First-principles data

Zn₅Cu₂Sc (space group Immm) by DFT (r2SCAN) -> energy above hull 61 meV/atom, cohesive energy 2.58 eV/atom, states at Fermi level 0.35 per eV per atom, unenhanced Sommerfeld coefficient 6.64 mJ/(mol K²), density 7.10 g/cm³
ZnV₄C₂As (space group P6̄m2), -0.75% [112̄0] uniaxial strain by PBEsol+DMFT -> electronic heat capacity coefficient γ 11.408 mJ/(mol K²)
Ni₂RhTe₆ (space group P3̄1m), (112̄0) slab, film 6.7 angstroms in thickness by PBEsol+DMFT -> electronic heat capacity coefficient γ 25.623 mJ/(mol K²)
Sr₂NiSe₂O₆Cl₂ (space group P2₁/c) by r²SCAN+U -> vibrational entropy (50 K) 34 J/(mol K), vibrational entropy (100 K) 109 J/(mol K), vibrational entropy (200 K) 242 J/(mol K), vibrational entropy (298 K) 342 J/(mol K), vibrational entropy (600 K) 542 J/(mol K), vibrational entropy (1000 K) 702 J/(mol K)
Pt₂Mo (space group Immm) by PBEsol+DMFT -> electronic heat capacity coefficient γ 4.701 mJ/(mol K²)
Ir₃Rh₂ (space group I4/mmm) by DFT (r2SCAN) -> energy above hull 11 meV/atom, cohesive energy 6.47 eV/atom, states at Fermi level 1.09 per eV per atom, unenhanced Sommerfeld coefficient 12.85 mJ/(mol K²), density 18.55 g/cm³, formation energy with spin-orbit coupling -0.028 eV/atom
zinc-blende AlN by DFT (r2SCAN) -> isochoric heat capacity (50 K) 0.8 J/(mol K), isochoric heat capacity (100 K) 5.4 J/(mol K), isochoric heat capacity (200 K) 19.0 J/(mol K), isochoric heat capacity (298 K) 29.6 J/(mol K), isochoric heat capacity (600 K) 43.0 J/(mol K), isochoric heat capacity (1000 K) 47.2 J/(mol K) [experimental value: AlN (P63mc): heat capacity 30.2 J/(mol K) (300 K, tabulated as constant-volume specific heat)]
InYSe₃ (space group P3m1) by r²SCAN+rVV10 -> isochoric heat capacity (50 K) 48.5 J/(mol K), isochoric heat capacity (100 K) 89.5 J/(mol K), isochoric heat capacity (200 K) 113.5 J/(mol K), isochoric heat capacity (298 K) 119.5 J/(mol K), isochoric heat capacity (600 K) 123.5 J/(mol K), isochoric heat capacity (1000 K) 124.0 J/(mol K)
Sn₂ZnAgBa (space group I4̄m2) by DFT (r2SCAN) -> energy above hull 9 meV/atom, cohesive energy 3.02 eV/atom, states at Fermi level 0.32 per eV per atom, unenhanced Sommerfeld coefficient 3.75 mJ/(mol K²), density 6.87 g/cm³, formation energy with spin-orbit coupling -0.441 eV/atom
Pb₅CoGd (space group P4/mmm), +2% biaxial strain parallel to (001) by PBEsol+DMFT -> electronic heat capacity coefficient γ 18.613 mJ/(mol K²)
Na6Fe3P4O16 (space group P21/c) by a learned potential, harmonic, at constant volume, without any electrons' part, on a structure that the potential relaxed and DFT didn't -> harmonic heat capacity at 298 K by a learned potential 510 J/(mol K)
Ir₂RuMg₈ (space group Immm) by DFT (r2SCAN) -> energy above hull 71 meV/atom, cohesive energy 3.33 eV/atom, states at Fermi level 0.35 per eV per atom, unenhanced Sommerfeld coefficient 9.0 mJ/(mol K²), density 5.89 g/cm³, formation energy with spin-orbit coupling -0.206 eV/atom
FeNi2Pt8 (space group C2/m) by DFT (r2SCAN) -> energy above hull 38 meV/atom, cohesive energy 5.55 eV/atom, states at Fermi level 0.84 per eV per atom, unenhanced Sommerfeld coefficient 21.8 mJ/(mol K²), density 18.24 g/cm³, formation energy with spin-orbit coupling -0.140 eV/atom
Mo₃V (space group Immm) by DFT (r2SCAN) -> energy above hull 2 meV/atom, cohesive energy 5.49 eV/atom, states at Fermi level 0.48 per eV per atom, unenhanced Sommerfeld coefficient 4.48 mJ/(mol K²), density 9.38 g/cm³
AlNi₂Nb (space group P6₃/mmc) by PBEsol+DMFT -> electronic heat capacity coefficient γ 9.300 mJ/(mol K²) [experimental value: AlNi2Nb (Fm-3m): Sommerfeld coefficient 8 mJ/(mol K²)]
Fe₂TaB₂ (space group P2₁/m) by DFT (r2SCAN) -> energy above hull 145 meV/atom, cohesive energy 6.29 eV/atom, states at Fermi level 0.47 per eV per atom, unenhanced Sommerfeld coefficient 5.50 mJ/(mol K²), density 10.52 g/cm³, formation energy with spin-orbit coupling -0.354 eV/atom
Sn₃V₂S₆Se₄ (space group P3m1), +2% [112̄0] uniaxial strain by PBEsol+DMFT -> electronic heat capacity coefficient γ 84.66 mJ/(mol K²)
hcp Ca (space group P63/mmc) by PET-OMAD-S (machine-learned potential) -> mean linear thermal expansion coefficient at 300 K 20.30 10⁻⁶/K, mean Grüneisen parameter at 300 K 1.095, heat capacity at constant pressure at 300 K 24.81 J/(mol K), entropy at 298.15 K 42.32 J/(mol K) [experimental value: Ca (Fm-3m): linear thermal expansion coefficient 23 10⁻⁶/K (273 K), Grüneisen parameter 1.2; Ca (fcc, Fm-3m): heat capacity 26.2 J/(mol K) (298 K); Ca (α, Fm-3m): standard entropy 9.9 cal/(mol K) (298 K)]
Ag₅Sc₄Y (space group P4/mmm) by DFT (r2SCAN) -> energy above hull 6 meV/atom, cohesive energy 3.73 eV/atom, states at Fermi level 0.66 per eV per atom, unenhanced Sommerfeld coefficient 15.7 mJ/(mol K²), density 6.49 g/cm³
GaMn₃C₂ (space group P6₃/mmc) by DFT (r2SCAN) -> energy above hull 47 meV/atom, cohesive energy 4.71 eV/atom, states at Fermi level 0.19 per eV per atom, unenhanced Sommerfeld coefficient 2.64 mJ/(mol K²), density 6.82 g/cm³
Al₂La₅ (space group Ibam) by DFT (r2SCAN) -> energy above hull 42 meV/atom, cohesive energy 4.08 eV/atom, states at Fermi level 1.06 per eV per atom, unenhanced Sommerfeld coefficient 17.43 mJ/(mol K²), density 5.64 g/cm³
InCoIrHf (space group F4̄3m), (110) slab, film 6.7 angstroms in thickness by PBEsol+DMFT -> electronic heat capacity coefficient γ 11.180 mJ/(mol K²)
BaCrN3 (space group P21/m) by DFT (r2SCAN) -> energy above hull 50 meV/atom, cohesive energy 4.74 eV/atom, states at Fermi level 0.11 per eV per atom, unenhanced Sommerfeld coefficient 1.35 mJ/(mol K²), density 5.12 g/cm³
UNiNaSe₃ (space group Cmcm) by DFT (r2SCAN) -> energy above hull 27 meV/atom, cohesive energy 4.34 eV/atom, states at Fermi level 0.36 per eV per atom, unenhanced Sommerfeld coefficient 5.10 mJ/(mol K²), density 6.49 g/cm³, formation energy with spin-orbit coupling -1.213 eV/atom
Ni₅VTi₆ (space group P2/m) by DFT (r2SCAN) -> energy above hull 49 meV/atom, cohesive energy 4.96 eV/atom, states at Fermi level 0.81 per eV per atom, unenhanced Sommerfeld coefficient 22.9 mJ/(mol K²), density 6.37 g/cm³
CoFe₃Y₂Si₄ (space group P4̄m2) by DFT (r2SCAN) -> energy above hull 23 meV/atom, cohesive energy 5.16 eV/atom, states at Fermi level 0.49 per eV per atom, unenhanced Sommerfeld coefficient 11.6 mJ/(mol K²), density 5.67 g/cm³
cubic VPbO₃ by r²SCAN+U -> energy above hull 90 meV/atom, states at Fermi level 0.30 per eV per atom, unenhanced Sommerfeld coefficient 3.50 mJ/(mol K²), density 8.72 g/cm³, formation energy with spin-orbit coupling -1.920 eV/atom
VCl₅ (space group P1̄) by r²SCAN+rVV10 -> vibrational entropy (50 K) 29.4 J/(mol K), vibrational entropy (100 K) 74.4 J/(mol K), vibrational entropy (200 K) 147.6 J/(mol K), vibrational entropy (298 K) 199.2 J/(mol K), vibrational entropy (600 K) 298.8 J/(mol K), vibrational entropy (1000 K) 373.8 J/(mol K)
Sc3C4 (space group P4/mnc) by DFT (r2SCAN) -> energy above hull 0.0 meV/atom, cohesive energy 6.63 eV/atom, states at Fermi level 0.19 per eV per atom, unenhanced Sommerfeld coefficient 3.08 mJ/(mol K²), density 3.59 g/cm³
Zr₅HfN₄ (space group C2/m) by PBEsol, harmonic -> ratio of the lowest phonon gap's upper edge to its lower (1 if there is no gap) by PBEsol 1.72, zero-point energy by PBEsol 56.5 meV per atom, vibrational entropy at 298 K by PBEsol 221 J/(mol K)
Co₄AlNiPt₄ (space group Cmmm) by PBEsol+DMFT -> electronic heat capacity coefficient γ 185.6 mJ/(mol K²)
zinc-blende SnC (space group F-43m) by PET-OMAD-S (machine-learned potential) -> mean linear thermal expansion coefficient at 300 K 4.358 10⁻⁶/K, mean Grüneisen parameter at 300 K 0.870, heat capacity at constant pressure at 300 K 37.16 J/(mol K), entropy at 298.15 K 41.06 J/(mol K)